Lattice constant a, by material and method

### CaPo (Fm-3m)
| source | value | notes |
|---|---|---|
| r2SCAN | 6.539 Å | calculated |
| HSE06 | 6.539 Å | calculated |
| expt. | 6.514 Å | 295 K |
| expt. | 6.51 Å | - |

### HfGeO4 (I41/a)
| source | value | notes |
|---|---|---|
| HSE06 | 4.852 Å | calculated |
| BLYP | 4.938 Å | calculated |
| LDA | 4.813 Å | calculated |
| PBE0 | 4.852 Å | calculated |
| PBEsol | 4.843 Å | calculated |
| PBE | 4.899 Å | calculated |
| AM05 | 4.848 Å | calculated |
| r2SCAN | 4.854 Å | calculated |
| expt. | 4.85 Å | scheelite |
| expt. | 4.849 Å | scheelite, X-ray diffraction |
| expt. | 4.862 Å | diffraction |

### KMoTl2F6 (Fm-3m)
| source | value | notes |
|---|---|---|
| PBE | 9.199 Å | calculated |
| expt. | 8.977 Å | cubic elpasolite |

### LaOs4As12 (Im-3)
| source | value | notes |
|---|---|---|
| r2SCAN | 8.578 Å | calculated |
| PBEsol | 8.542 Å | calculated |
| PBE | 8.635 Å | calculated |
| expt. | 8.542 Å | single crystal, 295 K, single-crystal X-ray diffraction |
| expt. | 8.544 Å | - |